First-principles data

r2SCAN meta-GGA gives LaRhAgGa2 (#129) a resistivity × MFP, worst axis of 19.4 ×10⁻¹⁶ Ω m².
r2SCAN+SOC gives Rb2NaInCl4 (#10) a volume of 31.7 Å³ per atom.
Experimentally, HfSiO4 (I41/amd) at ambient pressure has a thermal conductivity of 13.3 W/(m K) (polycrystal, 97.6% dense, 303 K, laser flash and hot disk) and a thermal conductivity of 11 W/(m K) (polycrystal, 295 K). r2SCAN meta-GGA gives HfSiO4 (hafnium(IV) silicate) (#141) (at 5 GPa) a frequency of the lowest Γ-point optical mode (negative values denote imaginary frequencies) of 129.8 cm^-1, a Tr(κL)/3 at 300 K of 23.10 W/(m·K), a lattice thermal conductivity κ⊥ (normal to c) at 300 K of 22.89 W/(m·K), a c-axis lattice thermal conductivity at 300 K of 23.51 W/(m·K) and an average κL at 300 K (isotopically pure) of 23.26 W/(m·K).
GGA-PBEsol gives PdAg (#221) (remark: without LO-TO splitting) a highest-frequency Γ mode without LO–TO splitting of 190 cm^-1.
r2SCAN meta-GGA predicts that melt-quenched amorphous Ti-Al-Hf-O (cation ratio Ti:Al:Hf = 66:23:11) (remark: a learned potential made the glass) has a zero-frequency dielectric constant of 22.857.
r2SCAN meta-GGA predicts that NiCu2Sn4 (#12) has a C11 of 166 GPa, a C12 of 53.0 GPa, a C13 of 51.7 GPa, a C22 of 147 GPa, a C23 of 74.0 GPa and a C33 of 151 GPa.
r2SCAN+rVV10 gives Na3SbTe3 (#198) an electron effective mass mn* (density of states) of 9.6 m_e, a conduction band effective density of states Nc at 300 K of 7.5e+20 cm^-3, an E_CB2 − E_CB1 of 0.00 eV, an effective mass of holes of 3.1 m_e, a hole density-of-states effective mass of 13 m_e and a valence-band effective DOS at 300 K of 1.2e+21 cm^-3.
r2SCAN+rVV10 predicts that TlScIn2Cl6 (#148) has a volume of 29.2 Å³ per atom.
r2SCAN meta-GGA predicts that ZrTaAs (Pnma) has an abs. cross section per particle volume (small sphere in water, 400–700 nm) of 13 μm²/μm³ and an abs. cross section per particle volume (small sphere in water, 700–1350 nm) of 4.8 μm²/μm³.
r2SCAN meta-GGA predicts that La3Mg3PtAu2 (#189) has a L* value of 82, an a* value of -1, a CIELAB b* of 7 and a metric chroma C*ab of 7.
r2SCAN+U predicts that Co2P3O10 (#2) has a per-atom electron population of the occupied Co(3d) states of 7.0, an occupied Co 3d band centre relative to the VBM of -3.91 eV, a per-atom electron population of the occupied P(3p) states of 1.1, an occupied P 3p band centre relative to the VBM of -6.52 eV, a per-atom electron population of the occupied O(2p) states of 5.0 and an occupied O 2p band centre relative to the VBM of -4.07 eV.
r2SCAN meta-GGA predicts that LaIr3Si7 (#167) has an average Bader charge of La of 1.61 e, an average Bader charge of Ir of -1.61 e and an average Bader charge of Si of 0.46 e.